First-principles data

| crystal | symmetry | system | method | remark | result |
|---|---|---|---|---|---|
| Cu$_7$O$_{16}$Y$_4$ | P-1, #2 | - | r2SCAN | - | ΔE$_f$ -1.86 eV/atom |
| F$_5$HgPd | C2/c, #15 | - | HSE06 | - | calculated VBM–CBM gap 2.15 eV |
| Ba2V(BO3)2 | C2/m | - | r2SCAN+U | - | E above hull 0.0 meV per atom; ρ$_{calc}$ 5.24 g/cc |
| O$_4$SSiY$_2$ | Pbcm, #57 | at a temperature of 600 K | r2SCAN | - | phonon frequency at which cumulative κ$_{lat}$ reaches 50% of the total 76 cm⁻¹; phonon frequency at which cumulative κ$_{lat}$ reaches 90% of the total 301 cm⁻¹ |
| BaNiZn | P-6m2, #187 | - | r2SCAN | - | ΔE$_f$ -0.06 eV/atom |
| AlGa$_3$P$_4$ | P-43m, #215 | native Ga interstitial | HSE06 | further charges may be stable | (+1/+2) thermodynamic transition level above the valence band edge 0.62 eV; (+1/+2) thermodynamic transition level below the conduction band edge 1.67 eV; (0/+1) thermodynamic transition level above the valence band edge 2.25 eV; (0/+1) thermodynamic transition level below the conduction band edge 0.04 eV |
| AgCu$_3$S$_2$ | Ibam, #72 | - | r2SCAN | - | valence-band separation E$_{v1}$ − E$_{v2}$ 0.42 eV |
| Pm-3m YAg(111) on R-3m Bi(0001) | - | - | r2SCAN+rVV10 | - | work of separation W$_{sep}$ 1.89 J m⁻²; shortest interfacial contact distance 3.07 Å; work function of the film minus that of the substrate -1.39 eV |
| Cu$_2$InMg$_2$ | C2/m, #12 | - | r2SCAN | - | width of the hyperbolic frequency range 0.00 eV; mean ε2 over 800–2500 nm (interband only, no Drude term) 41 |
| CCl$_{18}$Cs$_2$Lu$_7$ | R-3, #148 | - | r2SCAN+rVV10 | - | calculated total gap width in the non-metallic spin channel 3.32 eV |
| GeSi$_{15}$ | P-1, #2 | - | r2SCAN | - | shear modulus μ 67.9 GPa; tensile modulus 165 GPa; Poisson ratio 0.21; ρ$_{calc}$ 2.52 g/cc; modulus of hydrostatic compression 95.4 GPa; universal elastic anisotropy index 0.22 |
| CaNiAuSi2 | I-4m2 | - | HSE12s | - | density of electronic states g(E) within roughly 0.2 eV on either side of the Fermi level 0.363 states/eV per atom; Voigt–Reuss–Hill shear modulus 47.48 GPa; Young's modulus (Voigt–Reuss–Hill average) 124.3 GPa; stiffness matrix element C11 175.9 GPa; stiffness matrix element C12 50.65 GPa; stiffness matrix element C13 85.62 GPa |
| Ag$_2$MgSnTe$_4$ | I-42m, #121 | - | r2SCAN+rVV10 | - | calculated VBM–CBM gap 0.40 eV |
| CrN$_2$NbW$_2$ | P4mm, #99 | - | PBEsol | - | density of electronic states g(E) within roughly 0.2 eV on either side of the Fermi level 0.341 states/eV per atom |
| glassy Si$_{23.7}$Al$_{9.6}$B$_5$Ba$_{3.3}$O$_{30.4}$N$_{28.1}$ | - | - | r2SCAN with HSE06's shift | a learned potential made the glass | calculated E$_{Tauc}$ 4.908 eV; n at 633 nm 1.780 |
| FeV2S4 | C2/m | - | r2SCAN | - | magnetization M 0.00 μB/atom |
| CdHgTe$_2$ | P3m1, #156 | Te vacancy, Wyckoff 1b, x = 1/3, y = 2/3, z = 0.87, at the chemical potential limit most favourable to the defect | r2SCAN+rVV10 with HSE06 band edges | further charges may be stable | energy of formation for net charge +2 with the electron chemical potential at the VBM 0.68 eV; energy of formation for net charge 0 with the electron chemical potential at the VBM 1.27 eV |
| EuLi$_2$Si | Pmmn, #59 | - | r2SCAN | - | ΔE$_f$ -0.36 eV/atom |
| LaSeTeY | R3m, #160 | - | HSE06 | - | minimum optical phonon frequency ω$_{min}$ at the Γ point (imaginary modes negative) 109.8 cm⁻¹ |
| ClGeH$_3$ | Cmc2$_1$, #36 | - | HSE06+BSE | - | E$_b$ (lowest direct exciton) 1.544 eV; optical gap (lowest bright exciton) 4.737 eV; n$_{BSE}$(589 nm) 1.787 |
| AlCoFeGe | F-43m, #216 | - | r2SCAN | - | n(Fe 3d) per atom summed over filled states 7.2; centre of gravity of the occupied Fe 3d states with respect to the Fermi energy -1.88 eV; n(Co 3d) per atom summed over filled states 8.1; centre of gravity of the occupied Co 3d states with respect to the Fermi energy -2.07 eV; n(Al 3p) per atom summed over filled states 2.2; centre of gravity of the occupied Al 3p states with respect to the Fermi energy -5.10 eV |
| BaC$_2$N$_4$Sr | P4/nbm, #125 | site: Ba | PBEsol ΔSCF, scaled to measurement | - | estimated lowest 4f→5d absorption energy of Ce³⁺ 2.80 eV |
| BaLa$_2$O$_7$Sc$_2$ | P4$_2$/mnm, #136 | - | r2SCAN | - | B$_0$ 142 GPa |
| Hg$_4$MgS$_8$Zn$_3$ | P-4, #81 | - | r2SCAN+rVV10 | - | magnetization M 0.00 μB/atom |